Calculated properties

DFT-r2SCAN gives NdCoSi2 (Cmcm) (remark: 4f levels left out) a calculated band gap of 0.00 eV.
In experiments on N2 (Pa-3), the optical gap is 8.5 eV (film, 6 K, VUV absorption). PBE0 gives N (Immm) (at 4.5 GPa) a calculated band gap of 9.14 eV.